First-principles data

Al0.933Ru0.067As [F-43m], random alloy by r2SCAN meta-GGA => formation energy -0.54 eV per atom
Na8UO6 [R-3], T = 600 K by r2SCAN+rVV10 => ω at 50% κ_ph accumulation 47 1/cm, ω at 90% κ_ph accumulation 86 1/cm
SrIrZn2 [R3m] by SevenNet-l3i5 (machine-learned potential) => second-order elastic constant C44 8.63 GPa, ν_VRH 0.368, longitudinal wave speed c_L in a polycrystal 3.434 km s⁻¹, speed of sound (shear waves, polycrystal) 1.568 km s⁻¹, θ_D from elastic constants 186.1 K
PrBi3Se6 [P21/m] by r2SCAN+rVV10 => K_0 41 GPa
CaPdIn4 [Cmcm], (010) surface, ending in half a plane of In over In by r2SCAN meta-GGA => outward displacement of the outermost In atoms relative to the slab centre -0.19 Å
Rb2HgNpCl6 [R-3] by r2SCAN+rVV10 => magnetization 0.10 T
VO2 [C2/c] by r2SCAN+U => DOS effective mass m_d* of the conduction band 4.0 m0, effective density of states for electrons at room temperature 2e+20 cm^-3, energy offset of the next same-spin conduction band 0.00 eV, energy of the opposite-spin conduction band minimum above the CBM 0.68 eV, m_h 4.8 m0, density of states effective mass of holes 3.0 m0
Zr48CrSi15 [P1] by r2SCAN meta-GGA (remark: the magnetic order is undecided) => net magnetic moment μ 0.00 μB per atom
TmPtAl [Pnma], (001) facet, Tm-terminated, with Pt beneath by r2SCAN meta-GGA => surface energy per unit area 1.66 J/m^2
BiAl2Te4 [P4/nnc] by the study of doping limits (r2SCAN+rVV10, against HSE06's band edges) => p-type doping limit relative to the valence band maximum 0.26 eV, E_CBM − E_pin for n-type doping 0.33 eV
IrAlF6 [R-3] by DFT (PBEsol) => second-order elastic constant C33 109.1 GPa, second-order elastic constant C44 73.41 GPa, ν_VRH 0.167, longitudinal wave speed c_L in a polycrystal 4.090 km s⁻¹, speed of sound (shear waves, polycrystal) 2.587 km s⁻¹, θ_D from elastic constants 376.1 K
anticotunnite Mg2Si, Cd substituting for Mg (13-fold site), 1 out of 32 by r2SCAN meta-GGA => substitution energy E_sub 0.68 eV
Mg2PtZn6 [C2/m] by r2SCAN meta-GGA => hyperbolic window width 0.00 eV, interband ε_2 averaged over 800–2500 nm 54
MnFeV4O12 [C2] by r2SCAN+U => stiffness matrix element C46 1.0 GPa
Pb4SnS5 [C2/m], (010) surface, 4.1 Å film by DFT-LDA => surface ionization potential (IP) 4.97 eV
Ta3AsSe3 [P63/m] by HSE06 hybrid DFT => calculated electronic band gap 0.00 eV
CaZnO2 [Pnma], electrons by HSE06 + SOC => maximum power factor divided by relaxation time at room temperature 2.5 ×10¹⁰ W/(m K² s), maximum power factor divided by relaxation time at 600 K 6.9 ×10¹⁰ W/(m K² s), maximum power factor divided by relaxation time at 900 K 12 ×10¹⁰ W/(m K² s)
24R-SiC, (10-11) facet, C-terminated, with Si, C, Si and C beneath and, on the other side, Si-terminated, with C, Si, C and Si beneath by r2SCAN meta-GGA => mean surface excess energy per unit area 3.59 J/m^2, mean surface stress (f_xx + f_yy)/2 (tension positive) -0.2 N/m [measured: SiC (hexagonal, P63mc): mean surface energy = 3 J/m²]
scheelite LuNbO4 [I41/a], (001) biaxial strain, ε = +1% by r2SCAN meta-GGA (remark: without LO-TO splitting) => highest Γ-point phonon frequency 790 1/cm
TlHo2(AsO4)3 [C2/c] by r2SCAN+rVV10 => K_0 164 GPa
ScZr3Sn2 [P-4m2] by r2SCAN meta-GGA => d ln M/d ln V 1.31, incompressibility K 97.2 GPa
Pt2Pd2Mg [Immm] by DFT (PBEsol) => min. optical phonon freq. at Γ (imag. as negative) 66.72 1/cm
Ca2PdH4 [Pnma] by HSEsol => mean atomic volume 12.0 Å^3/atom
ZrAuMg4 [P6/mmm] by r2SCAN meta-GGA => electronic density of states near the Fermi level (within about 0.2 eV) 0.431 states/eV per atom
CaLa3Co [Pm-3m] by r2SCAN meta-GGA => calculated electronic band gap 0.00 eV
AgMgP2O7 [C2] by r2SCAN meta-GGA => band gap pressure coefficient 7.4 meV/GPa, calculated dE_g/d ln V -0.81 eV, calculated volume deformation potential of the minimum direct band gap -1.19 eV, d ln M/d ln V -0.10, incompressibility K 108 GPa
F-43m InP(110)/F-43m GaAs(110) heterojunction by HSE06 hybrid DFT (remark: this method missed its lab check) => E_c(film) - E_c(substrate) -0.27 eV [measured: the interface of InP with GaAs: conduction band offset = 0.43 eV (in size)]
TaMnP [Pnma], (101) facet by r2SCAN meta-GGA => E_vac − E_F 4.24 eV
wurtzite ZnS [P63mc] by RPBE => K_0 62 GPa [measured: bulk modulus = 80 GPa (energy-dispersive x-ray diffraction in a diamond anvil cell)]
Mg2P2Se6 [C2/m] by r2SCAN+rVV10 => centroid of the Mg-projected phonon DOS 216 1/cm, centroid of the P-projected phonon DOS 386 1/cm, centroid of the Se-projected phonon DOS 141 1/cm
GdBi2O4I [P4/mmm] by r2SCAN meta-GGA => splitting between the top valence band and the next same-spin band 0.00 eV
K2CoSe2 [Ibam] by r2SCAN+rVV10 => 3p-projected electron count per K site in the occupied bands 6.0, mean energy of the filled potassium 3p states measured from the valence band edge -14.03 eV, 3d-projected electron count per Co site in the occupied bands 7.5, mean energy of the filled cobalt 3d states measured from the valence band edge -2.23 eV, 4p-projected electron count per Se site in the occupied bands 5.2, mean energy of the filled selenium 4p states measured from the valence band edge -2.18 eV